{"compound": "tetragonal Cu3 Ni1 S4", "space_group": "I-42m", "method": "DFT-r2SCAN", "hull distance [meV atom⁻¹]": 21, "atomisation energy per atom [eV per atom]": 3.84, "DOS at EF [per eV per atom]": 0.73, "bare linear specific-heat coefficient γb [mJ/(mol K²)]": 13.76, "density [g/cm3]": 4.59}
{"compound": "orthorhombic Al1 Ba2 Ca1", "space_group": "Imm2", "method": "DFT-r2SCAN", "hull distance [meV atom⁻¹]": 76, "atomisation energy per atom [eV per atom]": 2.51, "DOS at EF [per eV per atom]": 0.60, "bare linear specific-heat coefficient γb [mJ/(mol K²)]": 5.64, "density [g/cm3]": 3.19}
{"compound": "monoclinic Co2 Li1 O4", "space_group": "P2/m", "method": "r²SCAN+U", "heat capacity Cv at 50 K [J/(mol K)]": 8.4, "heat capacity Cv at 100 K [J/(mol K)]": 30.8, "heat capacity Cv at 200 K [J/(mol K)]": 85.4, "heat capacity Cv at 298 K [J/(mol K)]": 121.1, "heat capacity Cv at 600 K [J/(mol K)]": 158.2, "heat capacity Cv at 1000 K [J/(mol K)]": 168.7}
{"compound": "TaZrMoS6", "space_group": "P3m1", "method": "PBEsol+DMFT", "electronic specific heat coefficient Cel/T [mJ/(mol K²)]": 6.480}
{"compound": "tetragonal C1 Cr1 Fe2 Sn1", "space_group": "P4/mmm", "system": "uniaxial strain ε = -1.5% along [001]", "method": "PBEsol+DMFT", "electronic specific heat coefficient Cel/T [mJ/(mol K²)]": 96.20}
{"compound": "indium magnesium oxide glass (Mg/(In+Mg) = 0.15)", "method": "r²SCAN+rVV10", "remark": "a learned potential made the glass", "S_vib(300 K) [k_B per atom]": 2.62, "zero-point vibrational energy [meV atom⁻¹]": 61.1}
{"compound": "rhombohedral Ba2 Pd7", "space_group": "R-3m", "method": "a learned potential, harmonic, on a structure that the potential relaxed and DFT didn't", "ω_upper/ω_lower of the lowest phonon gap (MLIP, 1 if none)": 1, "ZPE (MLIP) [meV atom⁻¹]": 22.2, "vibrational entropy at 298 K from a machine-learning potential [J/(mol K)]": 372.6}
{"compound": "trigonal Nb3 Sb1 V8", "space_group": "P3m1", "method": "DFT-r2SCAN", "hull distance [meV atom⁻¹]": 90, "atomisation energy per atom [eV per atom]": 4.98, "DOS at EF [per eV per atom]": 1.07, "bare linear specific-heat coefficient γb [mJ/(mol K²)]": 30.2, "density [g/cm3]": 7.39, "SOC-corrected formation energy [eV per atom]": -0.047}
{"compound": "rhombohedral Cd1 Hg1 S1 Te1", "space_group": "R3m", "method": "r²SCAN+rVV10", "hull distance [meV atom⁻¹]": 85, "atomisation energy per atom [eV per atom]": 2.30, "DOS at EF [per eV per atom]": 0.006, "bare linear specific-heat coefficient γb [mJ/(mol K²)]": 0.056, "density [g/cm3]": 6.60, "SOC-corrected formation energy [eV per atom]": -0.398}
{"compound": "orthorhombic Ca1 Ga1 Y1", "space_group": "Cmcm", "method": "DFT-r2SCAN", "hull distance [meV atom⁻¹]": 56, "atomisation energy per atom [eV per atom]": 3.47, "DOS at EF [per eV per atom]": 0.64, "bare linear specific-heat coefficient γb [mJ/(mol K²)]": 4.56, "density [g/cm3]": 3.64}
{"compound": "tetragonal Cu6 Ge2 Y1", "space_group": "P4/mmm", "method": "DFT-r2SCAN", "hull distance [meV atom⁻¹]": 56, "atomisation energy per atom [eV per atom]": 4.17, "DOS at EF [per eV per atom]": 0.34, "bare linear specific-heat coefficient γb [mJ/(mol K²)]": 7.20, "density [g/cm3]": 7.86}
{"compound": "tetragonal Ca1 Mn2 P2", "space_group": "I4/mmm", "system": "-1% isotropic strain within the (001) plane", "method": "PBEsol+DMFT", "electronic specific heat coefficient Cel/T [mJ/(mol K²)]": 45.995}
{"compound": "cubic Cr4 Cu1 Fe1 S8", "space_group": "F-43m", "method": "DFT-r2SCAN", "volume V at T = 300 K [Å³/atom]": 17.53, "crystal density (300 K) [g/cm3]": 3.95, "static bulk modulus [GPa]": 95, "incompressibility at 0 K [GPa]": 93, "incompressibility at 300 K [GPa]": 92, "Cp at 300 K [J/(mol K)]": 312, "experiment": "volume = 17.36 Å³/atom (diffraction)"}
{"compound": "monoclinic Br9 Cs3 In2 Pu1", "space_group": "C2/m", "method": "r²SCAN+U", "hull distance [meV atom⁻¹]": 52, "DOS at EF [per eV per atom]": 0.19, "bare linear specific-heat coefficient γb [mJ/(mol K²)]": 6.8, "density [g/cm3]": 4.40, "DOS at EF with SOC [per eV per atom]": 0.19}
{"compound": "hexagonal S1 Zn1", "space_group": "P63mc", "method": "DFT-r2SCAN", "vibrational contribution to the entropy at 50 K [J/(mol K)]": 6.2, "vibrational contribution to the entropy at 100 K [J/(mol K)]": 18.6, "vibrational contribution to the entropy at 200 K [J/(mol K)]": 41.6, "vibrational contribution to the entropy at 298 K [J/(mol K)]": 58.8, "vibrational contribution to the entropy at 600 K [J/(mol K)]": 91.8, "vibrational contribution to the entropy at 1000 K [J/(mol K)]": 116.8, "experiment": "S1 Zn1 (phase not stated): standard entropy = 57.7 J/(mol K) (298 K)"}
{"compound": "RbNd2CuS4", "space_group": "Cmcm", "method": "DFT-r2SCAN", "heat capacity Cv at 50 K [J/(mol K)]": 67.2, "heat capacity Cv at 100 K [J/(mol K)]": 128.8, "heat capacity Cv at 200 K [J/(mol K)]": 174.4, "heat capacity Cv at 298 K [J/(mol K)]": 187.2, "heat capacity Cv at 600 K [J/(mol K)]": 196.8, "heat capacity Cv at 1000 K [J/(mol K)]": 198.4}
{"compound": "trigonal Ba3 H9 Li2 Na1", "space_group": "P-3m1", "method": "DFT-r2SCAN", "vibrational contribution to the entropy at 50 K [J/(mol K)]": 30, "vibrational contribution to the entropy at 100 K [J/(mol K)]": 78, "vibrational contribution to the entropy at 200 K [J/(mol K)]": 165, "vibrational contribution to the entropy at 298 K [J/(mol K)]": 243, "vibrational contribution to the entropy at 600 K [J/(mol K)]": 434, "vibrational contribution to the entropy at 1000 K [J/(mol K)]": 604}
{"compound": "CdSnAsSb", "space_group": "I212121", "method": "PET-OMAD-S (machine-learned potential)", "minimum optical phonon frequency ω_min at the Γ point (imaginary modes negative) [cm-1]": 40.59, "isotropically averaged linear thermal expansion coefficient (TEC) at 300 K [ppm/°C]": 2.076, "mode-averaged Grüneisen parameter at T = 300 K": 0.222, "heat capacity Cp at 300 K [J/(mol K)]": 96.20, "entropy S at T = 298.15 K [J/(mol K)]": 170.80}
{"compound": "tetragonal Ga2 S2 Te1", "space_group": "I41md", "method": "PET-OMAD-S (machine-learned potential)", "minimum optical phonon frequency ω_min at the Γ point (imaginary modes negative) [cm-1]": 48.99, "isotropically averaged linear thermal expansion coefficient (TEC) at 300 K [ppm/°C]": 15.98, "mode-averaged Grüneisen parameter at T = 300 K": 0.894, "heat capacity Cp at 300 K [J/(mol K)]": 115.70, "entropy S at T = 298.15 K [J/(mol K)]": 169.70}
{"compound": "hexagonal Eu2 Ge1 Si1 Zn2", "space_group": "P-6m2", "method": "DFT-r2SCAN", "hull distance [meV atom⁻¹]": 1, "atomisation energy per atom [eV per atom]": 3.26, "DOS at EF [per eV per atom]": 0.59, "bare linear specific-heat coefficient γb [mJ/(mol K²)]": 8.28, "density [g/cm3]": 6.63}
{"compound": "Zr6TaIn5", "space_group": "Cmmm", "method": "DFT-r2SCAN", "hull distance [meV atom⁻¹]": 51, "atomisation energy per atom [eV per atom]": 4.84, "DOS at EF [per eV per atom]": 0.62, "bare linear specific-heat coefficient γb [mJ/(mol K²)]": 17.6, "density [g/cm3]": 8.29, "SOC-corrected formation energy [eV per atom]": -0.332}
{"compound": "hexagonal Ag3 Y1 Zn2", "space_group": "P63/mmc", "method": "DFT-r2SCAN", "hull distance [meV atom⁻¹]": 61, "atomisation energy per atom [eV per atom]": 2.82, "DOS at EF [per eV per atom]": 0.43, "bare linear specific-heat coefficient γb [mJ/(mol K²)]": 6.06, "density [g/cm3]": 8.07}
{"compound": "monoclinic Ir6 Sc1 Zr5", "space_group": "C2/m", "method": "DFT-r2SCAN", "hull distance [meV atom⁻¹]": 75, "atomisation energy per atom [eV per atom]": 7.19, "DOS at EF [per eV per atom]": 0.62, "bare linear specific-heat coefficient γb [mJ/(mol K²)]": 17.6, "density [g/cm3]": 13.01, "SOC-corrected formation energy [eV per atom]": -0.911}
{"compound": "Ba2Mn2PuN6", "space_group": "R-3m", "method": "DFT-r2SCAN", "hull distance [meV atom⁻¹]": 67, "atomisation energy per atom [eV per atom]": 4.72, "DOS at EF [per eV per atom]": 0.12, "bare linear specific-heat coefficient γb [mJ/(mol K²)]": 3.1, "density [g/cm3]": 6.71, "SOC-corrected formation energy [eV per atom]": -0.874}